Computed values

According to PBEsol, Co₅Ru₂ (space group R-3m, #166) has a magnetic moment of 1.1 Bohr magnetons per atom.
At the rev-vdW-DF2 level, hexagonal FeGe (remark: in its own antiferromagnetic order) shows a magnetic moment of 0.0 Bohr magnetons per atom. As measured, FeGe (cubic B20, P213) has a saturation moment per atom of 0.5 μB.
According to r2SCAN, Co3Pd (space group P-6m2) has a magnetic moment of 1.5 Bohr magnetons per atom.
According to r2SCAN, AgCuP₄ (space group P2₁/c, #14) has a magnetic moment of 0.0 Bohr magnetons per atom.
At the r2SCAN level, MnCo (space group P4/nmm) shows a magnetic moment of 0.0 Bohr magnetons per atom.
According to r2SCAN+U, Co₂MnNa₃O₆ (space group C2/m, #12) has a magnetic moment of 0.0 Bohr magnetons per atom.
At the r2SCAN+U level, Mo₅O₂₄Re₃ (space group P1, #1) shows a magnetic moment of 0.0 Bohr magnetons per atom.
According to r2SCAN, CInNbV (space group P-3m1, #164) has a magnetic moment of 0.0 Bohr magnetons per atom.
According to r2SCAN+rVV10, PaRb₃S₆U₂ (space group C2/m, #12) has a magnetic moment of 0.0 Bohr magnetons per atom.
At the r2SCAN level, V12Al3Sb (space group Pmmm) shows a magnetic moment of 0.0 Bohr magnetons per atom.
At the r2SCAN-L level, Al₃CoMn₂ (space group P4/mmm, #123) (-3% biaxial strain in the (001) plane) shows a magnetic moment of 0.8 Bohr magnetons per atom.
According to r2SCAN, Al₂Ga₂La (space group I4/mmm, #139) has a magnetic moment of 0.0 Bohr magnetons per atom.
At the r2SCAN level, perovskite CaHfO₃ shows a magnetic moment of 0.0 Bohr magnetons per atom.
At the r2SCAN level, GaP (space group Pnnm, #58) shows a magnetic moment of 0.0 Bohr magnetons per atom.
According to r2SCAN, AgGaMgTe₃ (space group I-42d, #122) has a magnetic moment of 0.0 Bohr magnetons per atom.
At the r2SCAN level, AuPd₆V₂ (space group C2/m, #12) shows a magnetic moment of 0.0 Bohr magnetons per atom.